At the r2SCAN shifted to the HSE06 gap + spin-orbit coupling level, BiHg4S2Cl5 in P2_1, No. 4 shows a RI (long-wavelength limit) of 2.31, a clamped-ion dielectric permittivity ε(∞) of 5.31, a refractive index n (λ = 589 nm) of 2.48, a birefringence Δn at long wavelengths of 0.155, a Δn(589 nm) of 0.193 and an energy at which direct absorption first reaches 1 per micrometre of 2.67 eV.
At the r2SCAN shifted to the HSE06 gap level, Cu2MgSn3S8 in R-3m shows a RI (long-wavelength limit) of 2.84, a clamped-ion dielectric permittivity ε(∞) of 8.09, a refractive index n (λ = 589 nm) of 3.33, a birefringence Δn at long wavelengths of 0.015, a Δn(589 nm) of 0.038 and an energy at which direct absorption first reaches 1 per micrometre of 1.53 eV.
According to r2SCAN+rVV10 shifted to the HSE06 gap, CsNdHgTe3 in Cmcm, No. 63 has a RI (long-wavelength limit) of 2.69, a clamped-ion dielectric permittivity ε(∞) of 7.25, a refractive index n (λ = 589 nm) of 3.19, a birefringence Δn at long wavelengths of 0.231, a Δn(589 nm) of 0.371 and an energy at which direct absorption first reaches 1 per micrometre of 1.88 eV.
At the r2SCAN+U shifted to the HSE06 gap level, NaCrVCl6 in P-31c, No. 163 shows a RI (long-wavelength limit) of 1.90, a clamped-ion dielectric permittivity ε(∞) of 3.61, a refractive index n (λ = 589 nm) of 2.56, a birefringence Δn at long wavelengths of 0.123, a Δn(589 nm) of 1.159 and an energy at which direct absorption first reaches 1 per micrometre of 1.98 eV.
At the r2SCAN shifted to the HSE06 gap + spin-orbit coupling level, NaPbAs in P6_3mc, No. 186 shows a RI (long-wavelength limit) of 3.76, a clamped-ion dielectric permittivity ε(∞) of 14.1, a refractive index n (λ = 589 nm) of 4.18, a birefringence Δn at long wavelengths of 0.445, a Δn(589 nm) of 1.070 and an energy at which direct absorption first reaches 1 per micrometre of 0.44 eV.
According to r2SCAN shifted to the HSE06 gap, K2Mg3SiP4 in C222, No. 21 has a RI (long-wavelength limit) of 2.46, a clamped-ion dielectric permittivity ε(∞) of 6.04, a refractive index n (λ = 589 nm) of 2.68, a birefringence Δn at long wavelengths of 0.135, a Δn(589 nm) of 0.175 and an energy at which direct absorption first reaches 1 per micrometre of 2.66 eV.
At the r2SCAN+rVV10 shifted to the HSE06 gap level, CsInSb in C2/m, No. 12 shows a RI (long-wavelength limit) of 3.36, a clamped-ion dielectric permittivity ε(∞) of 11.3, a refractive index n (λ = 589 nm) of 3.73, a birefringence Δn at long wavelengths of 0.647, a Δn(589 nm) of 0.857 and an energy at which direct absorption first reaches 1 per micrometre of 0.84 eV.
At the r2SCAN+U shifted to the HSE06 gap level, Mg14CoMnO16 in Pmmm, No. 47 shows a RI (long-wavelength limit) of 1.73, a clamped-ion dielectric permittivity ε(∞) of 3.00, a refractive index n (λ = 589 nm) of 1.75, a birefringence Δn at long wavelengths of 0.023, a Δn(589 nm) of 0.028 and an Abbe's number of 54.
At the r2SCAN shifted to the HSE06 gap level, LiYNiGe in F-43m, No. 216 shows a RI (long-wavelength limit) of 4.48, a clamped-ion dielectric permittivity ε(∞) of 20.1, a refractive index n (λ = 589 nm) of 4.33, an energy at which direct absorption first reaches 1 per micrometre of 1.19 eV, a theoretical blueshift of the absorption onset from the bandgap of 0.43 eV and an energy at which direct absorption first reaches 10 per micrometre of 1.22 eV.
At the r2SCAN+U shifted to the HSE06 gap level, NaMnVO4 in Cmcm, No. 63 shows a RI (long-wavelength limit) of 2.01, a clamped-ion dielectric permittivity ε(∞) of 4.05, a refractive index n (λ = 589 nm) of 2.09, a birefringence Δn at long wavelengths of 0.087, a Δn(589 nm) of 0.108 and an Abbe's number of 18.
At the r2SCAN+rVV10 shifted to the HSE06 gap level, Na2InAsTe4 in P2/m shows a RI (long-wavelength limit) of 3.65, a clamped-ion dielectric permittivity ε(∞) of 13.4, a refractive index n (λ = 589 nm) of 4.76, a birefringence Δn at long wavelengths of 0.572, a Δn(589 nm) of 0.985 and an energy at which direct absorption first reaches 1 per micrometre of 1.49 eV.
At the r2SCAN+rVV10 shifted to the HSE06 gap level, Tl3Ge2Cl7 in I4/mmm shows a RI (long-wavelength limit) of 2.38, a clamped-ion dielectric permittivity ε(∞) of 5.65, a refractive index n (λ = 589 nm) of 2.55, a birefringence Δn at long wavelengths of 0.122, a Δn(589 nm) of 0.104 and an energy at which direct absorption first reaches 1 per micrometre of 1.71 eV.
According to r2SCAN shifted to the HSE06 gap, Ba2ZnV2O8 in P2_1/c, No. 14 has a RI (long-wavelength limit) of 1.94, a clamped-ion dielectric permittivity ε(∞) of 3.75, a refractive index n (λ = 589 nm) of 1.98, a birefringence Δn at long wavelengths of 0.023, a Δn(589 nm) of 0.026 and an Abbe's number of 31.
At the r2SCAN shifted to the HSE06 gap level, NaYSiS4 in P2_1, No. 4 shows a RI (long-wavelength limit) of 2.19, a clamped-ion dielectric permittivity ε(∞) of 4.78, a refractive index n (λ = 589 nm) of 2.27, a birefringence Δn at long wavelengths of 0.086, a Δn(589 nm) of 0.102 and an Abbe's number of 20.
At the r2SCAN+rVV10 shifted to the HSE06 gap level, Rb2KSbSe4 in I-42m, No. 121 shows a RI (long-wavelength limit) of 2.16, a clamped-ion dielectric permittivity ε(∞) of 4.64, a refractive index n (λ = 589 nm) of 2.32, a birefringence Δn at long wavelengths of 0.011, a Δn(589 nm) of 0.014 and an energy at which direct absorption first reaches 1 per micrometre of 2.85 eV.
At the r2SCAN+rVV10 shifted to the HSE06 gap level, C30H30Dy2N2O16 in P-1, No. 2 shows a RI (long-wavelength limit) of 1.72, a clamped-ion dielectric permittivity ε(∞) of 2.95, a refractive index n (λ = 589 nm) of 1.76, a birefringence Δn at long wavelengths of 0.056, a Δn(589 nm) of 0.062 and an Abbe's number of 25.
According to r2SCAN+rVV10 shifted to the HSE06 gap, FrCl in Pm-3m has a RI (long-wavelength limit) of 1.74, a clamped-ion dielectric permittivity ε(∞) of 3.04, a refractive index n (λ = 589 nm) of 1.77, an Abbe's number of 47, an energy at which direct absorption first reaches 1 per micrometre of 5.95 eV and a theoretical blueshift of the absorption onset from the bandgap of 0.02 eV.
At the r2SCAN+rVV10 shifted to the HSE06 gap level, RbMg3CdSb3 in Pmm2 shows a RI (long-wavelength limit) of 3.07, a clamped-ion dielectric permittivity ε(∞) of 9.44, a refractive index n (λ = 589 nm) of 3.88, a birefringence Δn at long wavelengths of 0.087, a Δn(589 nm) of 0.471 and an energy at which direct absorption first reaches 1 per micrometre of 1.57 eV.
At the r2SCAN+U shifted to the HSE06 gap level, ZnFeSnO4 in Imma, No. 74 shows a RI (long-wavelength limit) of 2.01, a clamped-ion dielectric permittivity ε(∞) of 4.05, a refractive index n (λ = 589 nm) of 2.07, a birefringence Δn at long wavelengths of 0.028, a Δn(589 nm) of 0.034 and an energy at which direct absorption first reaches 1 per micrometre of 2.76 eV.
At the r2SCAN+rVV10 shifted to the HSE06 gap level, C4H10CuIN2 in C2/m, No. 12 shows a RI (long-wavelength limit) of 1.77, a clamped-ion dielectric permittivity ε(∞) of 3.14, a refractive index n (λ = 589 nm) of 1.80, a birefringence Δn at long wavelengths of 0.094, a Δn(589 nm) of 0.106 and an Abbe's number of 36.
At the r2SCAN+rVV10 shifted to the HSE06 gap level, C11H13N5O5 in P1 shows a RI (long-wavelength limit) of 1.77, a clamped-ion dielectric permittivity ε(∞) of 3.14, a refractive index n (λ = 589 nm) of 1.81, a birefringence Δn at long wavelengths of 0.373, a Δn(589 nm) of 0.419 and an Abbe's number of 24.
According to r2SCAN shifted to the HSE06 gap, SrFeOS in P2_1/m, No. 11 has a RI (long-wavelength limit) of 2.14, a clamped-ion dielectric permittivity ε(∞) of 4.60, a refractive index n (λ = 589 nm) of 2.23, a birefringence Δn at long wavelengths of 0.055, a Δn(589 nm) of 0.067 and an Abbe's number of 13.
At the r2SCAN shifted to the HSE06 gap level, clinoenstatite (MgSiO3) in P21/c shows a RI (long-wavelength limit) of 1.62, a clamped-ion dielectric permittivity ε(∞) of 2.64, a refractive index n (λ = 589 nm) of 1.64, a birefringence Δn at long wavelengths of 0.009, a Δn(589 nm) of 0.009 and an Abbe's number of 82. As measured, it has a refractive index of 1.654 (clinoenstatite, at 589 nm) and a size of the birefringence of 0.009 (clinoenstatite, single crystal, at 589 nm). As measured, MgSiO3 (Pbca) has an electronic permittivity of 2.69 (along b, 60 K, polarised infrared reflectance).
At the r2SCAN shifted to the HSE06 gap level, LiGaCr4Se8 in F-43m, No. 216 shows a RI (long-wavelength limit) of 3.05, a clamped-ion dielectric permittivity ε(∞) of 9.31, a refractive index n (λ = 589 nm) of 3.28, an energy at which direct absorption first reaches 1 per micrometre of 1.54 eV, a theoretical blueshift of the absorption onset from the bandgap of 0.85 eV and an energy at which direct absorption first reaches 10 per micrometre of 1.92 eV.
According to r2SCAN shifted to the HSE06 gap, Sr2RhO3 in Immm, No. 71 has a RI (long-wavelength limit) of 3.28, a clamped-ion dielectric permittivity ε(∞) of 10.8, a birefringence Δn at long wavelengths of 2.492, a Δn(589 nm) of 0.705, an energy at which direct absorption first reaches 1 per micrometre of 1.45 eV and a theoretical blueshift of the absorption onset from the bandgap of 0.03 eV.
According to r2SCAN shifted to the HSE06 gap, Sr2TiO(AsO4)2 in Cc, No. 9 has a RI (long-wavelength limit) of 1.86, a clamped-ion dielectric permittivity ε(∞) of 3.46, a refractive index n (λ = 589 nm) of 1.89, a birefringence Δn at long wavelengths of 0.077, a Δn(589 nm) of 0.088 and an Abbe's number of 36.
At the r2SCAN shifted to the HSE06 gap level, MgP2 in Pna2_1, No. 33 shows a RI (long-wavelength limit) of 2.60, a clamped-ion dielectric permittivity ε(∞) of 6.78, a refractive index n (λ = 589 nm) of 2.88, a birefringence Δn at long wavelengths of 0.187, a Δn(589 nm) of 0.301 and an energy at which direct absorption first reaches 1 per micrometre of 2.32 eV.
At the r2SCAN shifted to the HSE06 gap level, Ag2CO3 in C2/c shows a RI (long-wavelength limit) of 1.93, a clamped-ion dielectric permittivity ε(∞) of 3.73, a refractive index n (λ = 589 nm) of 1.99, a birefringence Δn at long wavelengths of 0.166, a Δn(589 nm) of 0.185 and an energy at which direct absorption first reaches 1 per micrometre of 2.91 eV.
According to r2SCAN+rVV10 shifted to the HSE06 gap, C10H13N5O4 in P2_1, No. 4 has a RI (long-wavelength limit) of 1.69, a clamped-ion dielectric permittivity ε(∞) of 2.86, a refractive index n (λ = 589 nm) of 1.72, a birefringence Δn at long wavelengths of 0.207, a Δn(589 nm) of 0.236 and an Abbe's number of 30.
At the r2SCAN+U shifted to the HSE06 gap level, Ba2MnMoO6 in R-3m shows a RI (long-wavelength limit) of 2.30, a clamped-ion dielectric permittivity ε(∞) of 5.29, a refractive index n (λ = 589 nm) of 2.77, a birefringence Δn at long wavelengths of 0.068, a Δn(589 nm) of 0.177 and an energy at which direct absorption first reaches 1 per micrometre of 2.05 eV.
At the r2SCAN+rVV10 shifted to the HSE06 gap level, RbPt2Te3 in R-3m, No. 166 shows a RI (long-wavelength limit) of 3.39, a clamped-ion dielectric permittivity ε(∞) of 11.5, a refractive index n (λ = 589 nm) of 3.66, a birefringence Δn at long wavelengths of 0.852, a Δn(589 nm) of 1.174 and an energy at which direct absorption first reaches 1 per micrometre of 1.02 eV.
According to r2SCAN+rVV10 shifted to the HSE06 gap, TlAgCeBr6 in P-31c has a RI (long-wavelength limit) of 2.19, a clamped-ion dielectric permittivity ε(∞) of 4.79, a refractive index n (λ = 589 nm) of 1.92, a birefringence Δn at long wavelengths of 0.059, a Δn(589 nm) of 0.047 and an energy at which direct absorption first reaches 1 per micrometre of 1.61 eV.